DFT results

CaLaIn4 [Imm2, orthorhombic], -3% uniaxial strain along [100], other dimensions held by DFT (PBEsol) => density of states within about 0.2 eV of the Fermi level 0.542 states/eV per atom, energy relative to the unstrained cell 7.682 meV/atom, uniaxial stress, positive in tension -3.175 GPa
Ta5Fe4Cu [P4/mmm, tetragonal], on the lattice of Hf5Fe4Cu by DFT (r2SCAN) => density of states within about 0.2 eV of the Fermi level 0.749 states/eV per atom, spin polarisation near the Fermi level 37.09 %, largest spin moment on one atom 1.758 μB
HfNb2C2N [P3m1, trigonal] by r2SCAN-L => density of states within about 0.2 eV of the Fermi level 0.318 states/eV per atom
Fe4CoBi4 [I4/m, tetragonal] by SOGGA => density of states within about 0.2 eV of the Fermi level 0.800 states/eV per atom, spin polarisation near the Fermi level -35.01 %, largest spin moment on one atom 2.539 μB
Cr5Al (110) surface [P4/mmm, tetragonal], 4.1 Å film by DFT (r2SCAN) (remark: doubtful) => density of states within about 0.2 eV of the Fermi level 0.506 states/eV per atom, spin polarisation near the Fermi level 8.36 %, largest spin moment on one atom 3.490 μB
NbRh5 (100) surface [Cmmm, orthorhombic], 7.7 Å film by DFT (PBEsol) => density of states within about 0.2 eV of the Fermi level 1.349 states/eV per atom
BaIrF6 (barium hexafluoroiridate(IV)) [R-3m, rhombohedral], -1.5% biaxial strain in the (11-20) plane by DFT (LDA) => density of states within about 0.2 eV of the Fermi level 0.943 states/eV per atom, spin polarisation near the Fermi level -92.09 %, largest spin moment on one atom 0.676 μB
AuGa2 [Fm-3m], (111) surface, 10.5 Å film by r2SCAN+rVV10 => density of states within about 0.2 eV of the Fermi level 0.426 states/eV per atom
InAlSe2 [P4/mmm, tetragonal] by revTPSS => density of states within about 0.2 eV of the Fermi level 0.451 states/eV per atom, mean Fermi velocity 8.166 10⁵ m/s
Zr2Ge [I4/mcm, tetragonal] by mBEEF => density of states within about 0.2 eV of the Fermi level 0.458 states/eV per atom
CaRhSn2, thin film exposing the (001) face, about 15 Å thick by SCAN+rVV10 (remark: doubtful) => density of states within about 0.2 eV of the Fermi level 0.413 states/eV per atom
L12 CrPt3 [Pm-3m] by r2SCAN+SOC => density of states within about 0.2 eV of the Fermi level 1.204 states/eV per atom, largest spin moment on one atom 3.212 μB, largest orbital moment on one atom, in size 0.151 μB [measured: ordered moment 2.88 μB (for Cr, polarized neutron diffraction)]
Ti2InAl [P4/mmm, tetragonal] by hybrid DFT (HSE06) => density of states within about 0.2 eV of the Fermi level 0.542 states/eV per atom, mean Fermi velocity 4.312 10⁵ m/s, shear modulus (Hill average) 72.75 GPa, Young's modulus (Hill average) 180.2 GPa, elastic constant C11 217.6 GPa, elastic constant C12 65.65 GPa
AgPt4Zn3 [I4/mmm, tetragonal], on the lattice of MgPt4Zn3 by HLE17 => density of states within about 0.2 eV of the Fermi level 0.207 states/eV per atom
InSbSe4 [C2/m, monoclinic] by optB88-vdW => density of states within about 0.2 eV of the Fermi level 0.492 states/eV per atom, shear modulus (Hill average) 13.21 GPa, Young's modulus (Hill average) 35.93 GPa, Poisson's ratio (Hill average) 0.359, longitudinal speed of sound in a polycrystal 3.216 km/s, transverse speed of sound in a polycrystal 1.507 km/s
YHfN2 (11-20) surface [R-3m, rhombohedral], 6.5 Å film by optB88-vdW => density of states within about 0.2 eV of the Fermi level 0.529 states/eV per atom